Simulation summary

crystal  symmetry  case  theory  compression modulus [GPa]  experiment
tetragonal InAuPtDy  P4/nmm  -  DFT-PBE  104  -
orthorhombic MoWSi4  Cmmm  -  DFT-PBEsol  226  -
rocksalt PbSe  -  at 4 GPa  DFT-PBEsol  71  PbSe (cubic, Fm-3m) at ambient pressure: bulk modulus = 47.7 GPa (from single-crystal elastic constants)
rhombohedral Zr5B6H4  R-3m  -  DFT-PBE  195  -
tetragonal Be4CaBaN4  P4/mcc  -  r2SCAN+rVV10  111  -
tetragonal Ni2CaSi2  I4/mmm  -  DFT-PBEsol  115  -
Mg3Sb2  P-3m1  at 2 GPa  PET-OMAD-S (machine-learned potential)  50  Mg3Sb2 (trigonal CaAl2Si2-type, P-3m1) at ambient pressure: bulk modulus = 38 GPa (300 K, equation of state fit to powder XRD)
NaCl  -  -  DFT-PBEsol  26  bulk modulus = 24 GPa (rock salt)
AlN  -  -0.5% biaxial strain in the (0001) plane  DFT-PBEsol  208  unstrained AlN (wurtzite, P63mc): bulk modulus = 210 GPa (300 K)
C15 Ni2Hf  Fd-3m  -  DFT-PBEsol  197  -
La2FeIrO6  P21/c  -  DFT-r2SCAN  187  -
orthorhombic TaScB4  Pmmm  -  DFT-r2SCAN  259  -